Computed values

[r²SCAN] Ba₃Ir₂O₉Y (#164): DOS at the Fermi level = 0.21 per eV per atom
[r²SCAN] YCrO4F (C2/m): formation energy = -2.87 eV atom⁻¹
[r²SCAN] Ag₅Bi (#65): mean Bader effective charge QB of Ag = -0.02 e, mean Bader effective charge QB of Bi = 0.11 e
[MN12-SX] MgPtSc (#63): theoretical electronic band gap = 0.00 eV
[r2SCAN+U+rVV10] CdCl₄V (#12): conduction-band effective mass at 11° from the c axis = 0.42 m_e, electron effective mass along b = 0.43 m_e, effective mass of conduction electrons along a direction inclined 11° to the reciprocal lattice vector a* = 0.68 m_e
[r2SCAN+U] B₂CrInO₆ (#148): Λ50 (r2SCAN+U phonon BTE, 300 K) = 104.9 nm, r2SCAN+U BTE 4ph share of heat-carrying phonon scattering at T = 300 K = 3.1 %
[r2SCAN+rVV10] Ba₆Bi₂PSe (#14): Se-site Vzz = -3.43 ×10²¹ V/m², selenium electric field gradient (EFG) asymmetry parameter = 0.90
[OFR2] CuAu-I-type MnPd (remark: not the ground state; doubtful): mean Fermi velocity ⟨vF⟩ = 6.485 10⁵ m/s
[r²SCAN] NbSi₄Ti(001) surface (#12), 21.5 Å film: theoretical electronic band gap = 0.00 eV
[r²SCAN] MgZnO2 (I-42d), (102) surface, ending in MgZnO2 over MgZnO2: theoretical forbidden gap width at the crystal surface = 2.31 eV
[r2SCANh] BaCu₂O₂ (#141): theoretical electronic band gap = 2.34 eV
[HSE] chalcopyrite AgGaSe2 (I-42d): theoretical minimum direct band gap = 1.44 eV, theoretical band gap in the presence of spin-orbit coupling = 1.40 eV; vs expt.: band gap 1.8 eV, band gap 1.7 eV (optical absorption edge)
[r²SCAN] Ba3ZnIn4 (Pmmn): average volume of barium atoms by Bader partitioning = 32.6 Å^3, average volume of zinc atoms by Bader partitioning = 23.6 Å^3, average volume of indium atoms by Bader partitioning = 39.3 Å^3
[r²SCAN] Ce₄Rh₄Si₃ (#15): elastic constant C11 = 146 GPa, elastic constant C12 = 65.6 GPa, elastic constant C13 = 67.0 GPa, elastic constant C22 = 112 GPa, elastic constant C23 = 66.6 GPa, elastic constant C33 = 140 GPa
[r2SCAN+SOC] CuPSe (#62) (remark: The undoped crystal's own electrons and holes change the coefficient by 10 μV/K or more up to 10²¹ per cm³ at 300 K, up to 10²¹ at 600 K and up to 10²¹ at 900 K, and the second set's often at heavier doping and lower temperature too. Those values, of which some even have their sign reversed, hang on the overlap, and on giving electrons and holes the same relaxation time. r2SCAN can close a real gap): equilibrium electron-hole pair density of the undoped crystal at 300 K = 2.8e+20 cm⁻³, equilibrium electron-hole pair density of the undoped crystal at 600 K = 4.1e+20 cm⁻³, equilibrium electron-hole pair density of the undoped crystal at 900 K = 5.6e+20 cm⁻³
[B3LYP] Al₄W (#8): cell volume per atom = 16.4 A^3/atom
[r²SCAN] Al₉Pt₂Sr (#141): ρλ along the worst axis = 43.9 ×10⁻¹⁶ Ω m²
[r²SCAN] TaIrCu4 (F-43m): elastic constant C11 = 386 GPa, elastic constant C12 = 158 GPa, elastic constant C44 = 91.2 GPa
[DFT-LDA] CaMgRb₂Sb₂ (#115): CBM effective mass = 0.15 m_e
[r2SCAN+rVV10] KLiTcBr6 (P-31c): mean Bader effective charge QB of K = 0.85 e, mean Bader effective charge QB of Li = 0.91 e, mean Bader effective charge QB of Tc = 1.45 e, mean Bader effective charge QB of Br = -0.54 e
[r2SCAN+rVV10] C₁₇H₁₆OS (#2): S quadrupolar coupling constant CQ (absolute value) = 44.7 MHz, highest zero-field quadrupole resonance frequency of the S nuclei = 23.5 MHz
[r²SCAN] CaKO₄RbSn (#10), -3% biaxial strain in the (001) plane (remark: without LO-TO splitting): ω_max(Γ) = 553 1/cm
[DFT-LDA] Cl₂Zn, 2D slab, +0.75% biaxial strain in its plane: theoretical electronic band gap = 4.45 eV
[r2SCAN+rVV10 with HSE06 band edges] BeCdSn2As4 (I-4), Cd on Sn's site, site 2b at 0 0 0.5 (remark: further charges may be stable): (-/2-) level relative to the valence band maximum = 0.14 eV, (-/2-) level's depth below the conduction band minimum = 0.70 eV
[r²SCAN] Al₂O₇Si₂ (#15): proportion of the positive part of the thermal expansion coefficient α at 300 K cancelled by phonons with Grüneisen parameter γ < 0, from the r2SCAN functional = 16 %, orientationally averaged coefficient of linear thermal expansion αL at 300 K from fully quasiharmonic r²SCAN calculations = 2.2 ×10⁻⁶ K⁻¹, maximum coefficient of linear thermal expansion in any direction at 300 K (r2SCAN) = 3.3 ×10⁻⁶ K⁻¹, lowest linear thermal expansion coefficient in any direction at 300 K (r2SCAN) = 0.3 ×10⁻⁶ K⁻¹, thermal expansion coefficient along the axis of lowest expansion at 300 K calculated with r2SCAN = 0.3 ×10⁻⁶ K⁻¹
[r2SCAN with HSE06 band edges] AgO₃Ta (#167), Vac_{O} (remark: further charges may be stable): ZPL for capture of a valence-band hole (initial charge state 0) = 2.64 eV, relaxation energy E_rel (hole capture, initial charge 0) = 0.77 eV, mean phonon energy ħω for hole capture at q = 0 = 45 meV, lower limit on the Huang–Rhys factor for hole capture by a center of charge 0 = 17.4, classical energy barrier for hole capture by multiphonon emission at charge 0 = 1.12 eV, emission peak energy for radiative hole capture in charge state 0 = 1.86 eV
[r2SCAN+D4] GaLa₆Te₅ (#164): formation energy = -1.62 eV atom⁻¹
[PBE0-1/3] Co4As3PSeS3 (R3): cell volume per atom = 14.2 A^3/atom
[r²SCAN] La₆PdZn₂ (#189): Zn quadrupolar coupling constant CQ (absolute value) = 11.5 MHz, highest zero-field quadrupole resonance frequency of the Zn nuclei = 3.45 MHz
[r2SCAN+rVV10] Br₆PaTl (#148): hull distance = 0.0 meV atom⁻¹, E_coh = 3.70 eV atom⁻¹, ρ = 5.21 g/cc, ΔHf (incl. SOC) = -1.426 eV atom⁻¹
[r²SCAN] LaGe (Cmcm), (100) surface, 11.3 Å film: average nearest-neighbor distance ⟨dNN⟩ = 2.856 Å, slab thickness between the outermost nuclei = 9.056 Å, min. internuclear distance = 2.543 Å
[HSE] ErPS(100) surface (#62), P termination above ErS, from the bulk band edges (remark: 4f levels left out): E_vac − E_CBM = 3.96 eV